First-principles data

1. ThFe2Si2 (I4/mmm): r²SCAN (remark: without LO-TO splitting) highest Γ-point phonon frequency 422 cm⁻¹
2. Cu2HgGeS2Te2 (Fmm2), -1.6% biaxial strain in the (010) plane: PET-OMat-S (machine-learned potential) (remark: without LO-TO splitting) highest Γ-point phonon frequency 310 cm⁻¹
3. rock-salt YS: HSE (remark: without LO-TO splitting) highest Γ-point phonon frequency 297 cm⁻¹
4. Zn2AuCu (P4/mmm): MACE-MPA-0 (machine-learned potential) (remark: without LO-TO splitting) highest Γ-point phonon frequency 172 cm⁻¹
5. YScO2Te (P2_1/m): r²SCAN (remark: without LO-TO splitting) highest Γ-point phonon frequency 546 cm⁻¹
6. CaNbNO2 (P4mm): r²SCAN (remark: without LO-TO splitting) highest Γ-point phonon frequency 864 cm⁻¹
7. Ba2ZnS2F2 (P-4m2): r²SCAN (remark: without LO-TO splitting) highest Γ-point phonon frequency 321 cm⁻¹
8. LiAg4F5 (I4/m): GGA-PBEsol (remark: without LO-TO splitting) highest Γ-point phonon frequency 365 cm⁻¹
9. Zr(NH3)F4 (P-1): r2SCAN+rVV10 (remark: without LO-TO splitting) highest Γ-point phonon frequency 3572 cm⁻¹
10. Cd6Te5Se (Cm), (010) in-plane biaxial strain of +1.5%: bond-order (force field) (remark: without LO-TO splitting) highest Γ-point phonon frequency 198 cm⁻¹
11. KN3 (R-3m): GGA-PBEsol (remark: without LO-TO splitting) highest Γ-point phonon frequency 2171 cm⁻¹ [experiment: KN3 (I4/mcm): highest zone-centre phonon 2002 cm⁻¹ (infrared)]
12. TaNbS5 (P4/nmm): MACE-MPA-0 (machine-learned potential) (remark: doubtful: it relaxed to a cell whose proportions differ from the given one's by over 8%; without LO-TO splitting) highest Γ-point phonon frequency 478 cm⁻¹
13. TaAs (I41md), at 12 GPa: GGA-PBEsol (remark: without LO-TO splitting) highest Γ-point phonon frequency 286 cm⁻¹ [experiment: TaAs (non-centrosymmetric body-centred tetragonal, I41md) at ambient pressure: highest zone-centre phonon 260.9 cm⁻¹ (single crystal, 300 K, polarized Raman scattering)]
14. CaNb2In4 (I4/mmm): HSE (remark: without LO-TO splitting) highest Γ-point phonon frequency 216 cm⁻¹
15. Ni2SiO4 (Fd-3m), (110) in-plane biaxial strain of +1.6%: HSE (remark: without LO-TO splitting) highest Γ-point phonon frequency 830 cm⁻¹ [experiment: unstrained Ni2SiO4 (spinel, Fd-3m): highest zone-centre phonon 849 cm⁻¹ (Raman)]
16. Cs3Sr2UTe6 (C2/m): r2SCAN+rVV10 (remark: without LO-TO splitting) highest Γ-point phonon frequency 148 cm⁻¹
17. Na3H2F (I4/mmm): SevenNet-0 (machine-learned potential) (remark: without LO-TO splitting) highest Γ-point phonon frequency 818 cm⁻¹
18. Pt2AgZn (P4/mmm), at 6 GPa: HISS (remark: without LO-TO splitting) highest Γ-point phonon frequency 233 cm⁻¹
19. ordered Cd0.375Hg0.625S0.5Se0.5 (P3m1): MACE-MPA-0 (machine-learned potential) (remark: without LO-TO splitting) highest Γ-point phonon frequency 257 cm⁻¹
20. SrPbCd2O2S2 (P3m1), using the SrPbZn2O2S2 cell parameters: r2SCAN+rVV10 (remark: without LO-TO splitting) highest Γ-point phonon frequency 586 cm⁻¹
21. PtAu4 (I4/m), (100) in-plane biaxial strain of -1.5%: PET-OMAD-S (machine-learned potential) (remark: without LO-TO splitting) highest Γ-point phonon frequency 145 cm⁻¹
22. nickeline (NiAs) (P63/mmc): r²SCAN (remark: without LO-TO splitting) highest Γ-point phonon frequency 285 cm⁻¹
23. CdInSbSe (R3m): PET-OMAD-S (machine-learned potential) (remark: without LO-TO splitting) highest Γ-point phonon frequency 187 cm⁻¹
24. BaSnTeO6 (P312): r²SCAN (remark: without LO-TO splitting) highest Γ-point phonon frequency 682 cm⁻¹
25. ScAg5 (P-62m): PET-OMAD-S (machine-learned potential) (remark: without LO-TO splitting) highest Γ-point phonon frequency 215 cm⁻¹
26. ordered Ga0.75Al0.25P0.5Sb0.5 (P3m1): r²SCAN (remark: without LO-TO splitting) highest Γ-point phonon frequency 419 cm⁻¹
27. Hf4W (I4/m): MACE-MPA-0 (machine-learned potential) (remark: without LO-TO splitting) highest Γ-point phonon frequency 120 cm⁻¹
28. C12H22CaO14 (C2): r2SCAN+rVV10 (remark: without LO-TO splitting) highest Γ-point phonon frequency 3482 cm⁻¹
29. VFePtPd (I-4m2): GGA-PBEsol (remark: doubtful; without LO-TO splitting) highest Γ-point phonon frequency 214 cm⁻¹
30. HfZr2Pt4Sb4 (I-42m): r²SCAN (remark: without LO-TO splitting) highest Γ-point phonon frequency 231 cm⁻¹
31. Sr2MgSb2 (Cmc2_1): HSEsol (remark: without LO-TO splitting) highest Γ-point phonon frequency 260 cm⁻¹
32. ordered In0.2Ga0.2Al0.6N (Imm2): GGA-PBEsol (remark: without LO-TO splitting) highest Γ-point phonon frequency 775 cm⁻¹